DFT results

GaInPAs (Pmn2_1) was studied in SCAN, where its V/N equals 24.0 Å³/atom.

Within PBEsol+D3, SnIn4O8 (C2/m) (remark: doubtful: it relaxed to a cell whose proportions differ from the given one's by over 8%) is found to have a V/N of 13.7 Å³/atom.

Ag2Mg4Ca (P4_2/mnm) was studied in PET-OMAD-S (machine-learned potential), where its V/N equals 22.4 Å³/atom.

Within PET-OMAD-S (machine-learned potential), AgNi4Zr (F-43m) (under biaxial strain of -1.2% in the (001) plane) is found to have a V/N of 12.6 Å³/atom.

VCuCs2Te4 (Fddd) was studied in r²SCAN+rVV10, where its V/N equals 37.4 Å³/atom.

Within r²SCAN, TiScSb (P4/nmm) is found to have a V/N of 21.0 Å³/atom.

Cd15Mg2Sr2 (R-3m) was studied in r²SCAN, where its V/N equals 23.5 Å³/atom.

Within SG4, NiRuMoW (Pmm2) is found to have a V/N of 13.7 Å³/atom.

Within r²SCAN, Ru3CoCu6Al2 (Cm) (remark: doubtful) is found to have a V/N of 12.4 Å³/atom.

WAs2 (C2/m) (under biaxial strain of +1% in the (001) plane) was studied in PBEsol, where its V/N equals 16.9 Å³/atom.

H4SnP2F2 (C2/m) (under biaxial strain of -3% in the (001) plane) was studied in PET-OMAD-S+D3(BJ) (machine-learned potential), where its V/N equals 13.2 Å³/atom.

tetragonal SrC2 (I4/mmm) was studied in LDA, where its V/N equals 17.7 Å³/atom. Experimentally, it has a volume of 19.09 Å³/atom (diffraction).

cristobalite-like BPO4 (P = 8 GPa) was studied in PBEsol, where its V/N equals 9.4 Å³/atom. Measurements on BPO4 (I-4) at ambient pressure find a volume of 10.38 Å³/atom (diffraction).

Within r²SCAN, NpIn2SbO8 (Cmmm) is found to have a V/N of 13.0 Å³/atom.

Within r²SCAN, La4Au9Al13 (P-6m2) is found to have a V/N of 19.6 Å³/atom.

Within r²SCAN, Al4Mn3Si2 (C2) is found to have a V/N of 12.9 Å³/atom.

Within r²SCAN, Au17Ag9Nd (Imm2) is found to have a V/N of 17.9 Å³/atom.

Within PET-OMAD-S (machine-learned potential), SnAl2Cu3 (Amm2) is found to have a V/N of 14.6 Å³/atom.

Zr2Hf2CN3 (Pmmm) was studied in r²SCAN, where its V/N equals 12.1 Å³/atom.

GdCaNa2F8 (I-4m2) was studied in r²SCAN, where its V/N equals 13.3 Å³/atom.

AlZn2Au4 (I4/mmm) (under biaxial strain of +1.6% in the (001) plane) was studied in PBEsol, where its V/N equals 16.8 Å³/atom.

Within r²SCAN, TiNbWAl (P4mm) is found to have a V/N of 16.5 Å³/atom.

Hg2CdSe2Te (Cmc2_1) was studied in Stillinger-Weber (force field), where its V/N equals 29.9 Å³/atom.

Ce3Ba2O8 (C2/m) was studied in r²SCAN, where its V/N equals 19.2 Å³/atom.

Al3CoW2 (R-3m) (under biaxial strain of +1.5% in the (0001) plane) was studied in PET-OMAD-S (machine-learned potential), where its V/N equals 13.7 Å³/atom.

CuRbGe2 (P4_2/mmc) was studied in rSCAN, where its V/N equals 44.2 Å³/atom.

In2LaNaI6 (R3) was studied in optPBE-vdW, where its V/N equals 45.9 Å³/atom.

Zn5Be2S5Se2 (R3m) was studied in PET-OMat-S (machine-learned potential), where its V/N equals 19.5 Å³/atom.

spinel Mg2GeO4 (P = 7.5 GPa) was studied in rigid-ion Morse (force field), where its V/N equals 10.0 Å³/atom. In experiments on Mg2GeO4 (Fd-3m) at ambient pressure, the volume is 10.01 Å³/atom (diffraction).

Pt2RbTe3 (R-3m) was studied in r²SCAN+rVV10, where its V/N equals 30.6 Å³/atom.

Within r²SCAN, TaWC2 (P-6m2) is found to have a V/N of 10.9 Å³/atom.

K2Rh2GeO6 (C2/m) was studied in r²SCAN, where its V/N equals 13.2 Å³/atom.